First-principles data

Formula & Symmetry & Case & Functional & Result & expt. \\
\hline
I1 La1 N2 Th1 & I4mm, no. 107 & temperature: 300 & r²SCAN+rVV10 & 4-phonon to total scattering rate ratio for heat-carrying modes (phonon BTE, r2SCAN, 300 K) 17 %; Λ at κ$_{cum}$/κ$_{L}$ = 0.5 (r2SCAN phonon BTE, 300 K) 11.4 nm & - \\
C3 Li2 N6 Th1 & P3$_{1}$12, no. 151 & - & r²SCAN & mean atomic volume 12.9 Å^3/atom & - \\
B1 lithium hydride & - & - & GGA-PBE & isotropic shear modulus μ (Hill approximation) 43.15 GPa; Young's modulus (Voigt–Reuss–Hill average) 92.83 GPa; C$_{11}$ 84.14 GPa; C$_{12}$ 12.62 GPa; C$_{44}$ 48.92 GPa; maximum zone-centre phonon frequency ω$_{max}$ of the modelled cell 1036 1/cm & shear modulus 35.6 GPa (powder, ultrasonic pulse-echo), Young's modulus 77.6 GPa (polycrystal, 298 K, 7Li isotope, ultrasound), C11 66.33 GPa (single crystal, 298 K, natural Li isotopes, adiabatic), C12 14.76 GPa (single crystal, 298 K, natural Li isotopes, adiabatic), C44 46.37 GPa (single crystal, 298 K, 7Li isotope, adiabatic) \\
Ag1 Cu2 Ru1 & P3m1, no. 156 & - & GGA-PBEsol & softest optical mode frequency at q = 0 (negative if unstable) 64.48 1/cm & - \\